At the r²SCAN level, Ce2PtGa (space group Amm2) shows a calculated band-gap energy of 0.00 eV. At the HSE level, La2Ir3AuSn4 (space group P-4m2) shows a calculated band-gap energy of 0.00 eV. According to r²SCAN, Zn3Se2S (space group Cmc21) has a calculated band-gap energy of 2.20 eV. According to HSE, strontium aluminate (space group P6122) has a calculated band-gap energy of 5.67 eV. As measured, SrAl2O4 (P21) has a band gap of 6.5 eV.